compound	space group	system	experiment	theory	remark	ω_max(Γ) [cm-1]
monoclinic Ga2O3	-	-1.5% biaxial strain in the (010) plane	unstrained Ga2O3 (β, C2/m): highest zone-centre phonon = 772 cm⁻¹ (298 K, Ag(10), highest Raman-active mode)	DFT-r2SCAN	without LO-TO splitting	785
MgLa2SnO6	R-3	+0.8% uniaxial strain along [0001]	unstrained MgLa2SnO6 (P21/c): highest zone-centre phonon = 668.6 cm⁻¹ (powder, Raman)	PET-OMAD-S+D3(BJ) (machine-learned potential)	without LO-TO splitting	646
Y3Te2Se	P-3m1	-	-	DFT-PBEsol	without LO-TO splitting	208
MoCuAl2	P4/mmm	-	-	HISS	without LO-TO splitting	378